We ran a hybrid's calculation of manganese's light (HSE06 ΔSCF on r2SCAN+U's structure, scaled to measurement) on Ca5Ga6O14 (Cmc21) and found that its Mn²⁺ photoluminescence (PL) energy is 1.939 eV.
We ran a hybrid's calculation of manganese's light (HSE06 ΔSCF on r2SCAN+U's structure, scaled to measurement) on SrSO4 (I41/a) (ion: Mn2+, site: Sr) and found that its Mn²⁺ photoluminescence (PL) energy is 2.36 eV.